Na2CaPaF8 in I-4m2, no. 119; r2SCAN; energy above hull (E_hull): 15 meV atom⁻¹; energy of cohesion: 5.28 eV/atom; ρ: 4.73 g cm⁻³; formation energy per atom including spin-orbit coupling: -3.792 eV/atom
CuCo4GaS8 in F-43m, no. 216; HSE06; theoretical VBM–CBM gap: 1.6 eV
Mg3Ag4Ga in I4/mmm, no. 139; r2SCAN; average volume per atom: 17 Å^3/atom
2H-MoSe2 in P63/mmc, no. 194; r2SCAN+rVV10; ab-plane effective electron mass: 0.65 m_0; me*[001]: 0.57 m_0; vs expt.: MoSe2 (1H monolayer, P63/mmc): electron mass 0.8 m_e (monolayer, temperature dependence of Shubnikov-de Haas oscillation amplitude); MoSe2 (P63/mmc): electron mass 0.8 m_e (monolayer)
Co3Ga2Al in P4/mmm, no. 123; r2SCAN; electronic DOS in a window of about ±0.4 eV centered on the Fermi energy: 0.555 states/eV per atom
ZrFeRhSi2 in I-4m2, no. 119; r2SCAN (remark: The state that began with all its spins parallel has lost its moments, and lies 14 meV per spin above this order in r2SCAN, which is far less than parallel spins do in the model. So its spins don't follow the model, and none of these values can be relied on); mean Fe spin magnetic moment including the spin polarization it induces: 1.79 Bohr magnetons
C22H16N2O14 in P-1, no. 2; r2SCAN+rVV10; elastic stiffness C11: 26.6 GPa; elastic stiffness C12: 18.1 GPa; elastic stiffness C13: 7.4 GPa; elastic stiffness C22: 31.5 GPa; elastic stiffness C23: 18.9 GPa; elastic stiffness C33: 53.8 GPa
La2NBr2F in Ibam, no. 72, interstitial H; r2SCAN with HSE06 band edges; transition level (+1/-1) above Ev: 2.81 eV; transition level (+1/-1) below Ec: 0.96 eV
C4H12BKO12Sr in P1, no. 1; HSE06; theoretical smallest valence-to-conduction band separation at the same k-point: 6.18 eV; theoretical band gap including spin-orbit coupling: 6.18 eV
Ni2Pd5Au2 in P-1, no. 2; r2SCAN; heat of formation: 0.0 eV/atom
Bi2Mg4O9 in P-3c1, no. 165; r2SCAN; energy above hull (E_hull): 0.0 meV atom⁻¹; energy of cohesion: 4.50 eV/atom; ρ: 6.35 g cm⁻³; formation energy per atom including spin-orbit coupling: -1.976 eV/atom
La2RhPt4Sn3 in P-4m2, no. 115; r2SCAN; ε1 at 633 nm: -0.48; ε″(633 nm): 16
VO in Pbcm, no. 57; r2SCAN+U; maximum magnetic moment on an individual atom: 1.98 Bohr magnetons; saturation magnetisation μ_0M_s: 0.00 T
KCuThS3 in Cmcm, no. 63; r2SCAN; εs: 12
Fd-3m C(100) on P2/c ScNbO4(010); r2SCAN+rVV10; work of separation: 2.30 J m⁻²; minimum interfacial distance: 1.43 Å; interface dipole barrier: 1.99 eV
Zn3Ru in P63/mmc, no. 194; HSE06; lowest optical-branch frequency at the BZ center (negative for an imaginary mode): 71.80 1/cm